Simulation summary

According to a learned potential, quasi-harmonic to first order, on a structure that the potential relaxed and DFT didn't, B2 OsHf has an average linear thermal expansion coefficient at 300 K (machine-learning potential) of 5.3 10⁻⁶/K, an average linear CTE (300–1000 K, MLIP) of 5.5 10⁻⁶/K, a Grüneisen parameter γ at 300 K (MLIP) of 1.60, a thermal pressure coefficient αK_T at 300 K (MLIP) of 3.72 MPa/K, a MLIP-predicted coefficient of thermal expansion α_a at 300 K of 5.3 10⁻⁶/K and a coefficient of thermal expansion in the b direction at 300 K calculated with a machine learning interatomic potential of 5.3 10⁻⁶/K.

At the PET-OMAD, quasi-harmonic to first order (on a structure that the potential relaxed and DFT didn't) level, lithium thioindate (space group Pmc21, No. 26) shows an average linear thermal expansion coefficient at 300 K (machine-learning potential) of 9.2 10⁻⁶/K, a Grüneisen parameter γ at 300 K (MLIP) of 0.63, a MLIP-predicted coefficient of thermal expansion α_a at 300 K of 2.0 10⁻⁶/K, a coefficient of thermal expansion in the b direction at 300 K calculated with a machine learning interatomic potential of 19.1 10⁻⁶/K and an axial thermal expansivity (1/c)(dc/dT) at 300 K from an ML potential of 6.6 10⁻⁶/K. When LiInS2 (orthorhombic wurtzite-type (beta-NaFeO2 type), Pna21) is measured, the linear thermal expansion coefficient is 9 10⁻⁶/K (single crystal, along a, 293 K, absolute interferometric dilatometry), the linear thermal expansion coefficient is 16.4 10⁻⁶/K (single crystal, along b, 293 K, absolute interferometric dilatometry) and the linear thermal expansion coefficient is 6.8 10⁻⁶/K (single crystal, along c, 293 K, absolute interferometric dilatometry).

At the a learned potential, quasi-harmonic to first order, on a structure that the potential relaxed and DFT didn't level, LuMnC2 (space group Pnma) shows an average linear thermal expansion coefficient at 300 K (machine-learning potential) of 9.0 10⁻⁶/K, an average linear CTE (300–1000 K, MLIP) of 10.7 10⁻⁶/K, a Grüneisen parameter γ at 300 K (MLIP) of 1.68, a thermal pressure coefficient αK_T at 300 K (MLIP) of 4.86 MPa/K, a MLIP-predicted coefficient of thermal expansion α_a at 300 K of -3.5 10⁻⁶/K and a coefficient of thermal expansion in the b direction at 300 K calculated with a machine learning interatomic potential of 16.7 10⁻⁶/K.

At the a learned potential, quasi-harmonic to first order, on a structure that the potential relaxed and DFT didn't level, NiMgN (space group P-6m2, No. 187) shows an average linear thermal expansion coefficient at 300 K (machine-learning potential) of 5.6 10⁻⁶/K, an average linear CTE (300–1000 K, MLIP) of 7.4 10⁻⁶/K, a Grüneisen parameter γ at 300 K (MLIP) of 0.68, a thermal pressure coefficient αK_T at 300 K (MLIP) of 1.60 MPa/K, a MLIP-predicted coefficient of thermal expansion α_a at 300 K of 7.9 10⁻⁶/K and a coefficient of thermal expansion in the b direction at 300 K calculated with a machine learning interatomic potential of 7.9 10⁻⁶/K.

At the a learned potential, quasi-harmonic to first order, on a structure that the potential relaxed and DFT didn't level, Tl7Tb (space group Fm-3m, No. 225) shows an average linear thermal expansion coefficient at 300 K (machine-learning potential) of 25.3 10⁻⁶/K, a Grüneisen parameter γ at 300 K (MLIP) of 2.33, a thermal pressure coefficient αK_T at 300 K (MLIP) of 3.61 MPa/K, a MLIP-predicted coefficient of thermal expansion α_a at 300 K of 25.3 10⁻⁶/K, a coefficient of thermal expansion in the b direction at 300 K calculated with a machine learning interatomic potential of 25.3 10⁻⁶/K and an axial thermal expansivity (1/c)(dc/dT) at 300 K from an ML potential of 25.3 10⁻⁶/K.

According to PET-OMat, quasi-harmonic to first order (on a structure that the potential relaxed and DFT didn't), V3Be2F13 (space group R-3m, No. 166) has an average linear thermal expansion coefficient at 300 K (machine-learning potential) of 0.4 10⁻⁶/K, an average linear CTE (300–1000 K, MLIP) of 2.6 10⁻⁶/K, a MLIP-predicted coefficient of thermal expansion α_a at 300 K of 2.2 10⁻⁶/K, a coefficient of thermal expansion in the b direction at 300 K calculated with a machine learning interatomic potential of 2.2 10⁻⁶/K and an axial thermal expansivity (1/c)(dc/dT) at 300 K from an ML potential of -3.4 10⁻⁶/K.

At the PET-OMAD, quasi-harmonic to first order (on a structure that the potential relaxed and DFT didn't) level, Ba2KSbO (space group P4/mmm, No. 123) shows an average linear thermal expansion coefficient at 300 K (machine-learning potential) of 34.4 10⁻⁶/K, a MLIP-predicted coefficient of thermal expansion α_a at 300 K of 19.4 10⁻⁶/K, a coefficient of thermal expansion in the b direction at 300 K calculated with a machine learning interatomic potential of 19.4 10⁻⁶/K and an axial thermal expansivity (1/c)(dc/dT) at 300 K from an ML potential of 64.5 10⁻⁶/K.

At the PET-OMAD, quasi-harmonic to first order, on a structure that the potential relaxed and DFT didn't level, WC-type tantalum nitride shows an average linear thermal expansion coefficient at 300 K (machine-learning potential) of 5.6 10⁻⁶/K, an average linear CTE (300–1000 K, MLIP) of 6.7 10⁻⁶/K, a MLIP-predicted coefficient of thermal expansion α_a at 300 K of 6.1 10⁻⁶/K and a coefficient of thermal expansion in the b direction at 300 K calculated with a machine learning interatomic potential of 6.1 10⁻⁶/K. Experimentally, TaN (phase not stated) has a linear thermal expansion coefficient of 3.6 10⁻⁶/K (294 to 977 K, approximate) and a linear thermal expansion coefficient of 3.6 10⁻⁶/K (300 to 973 K).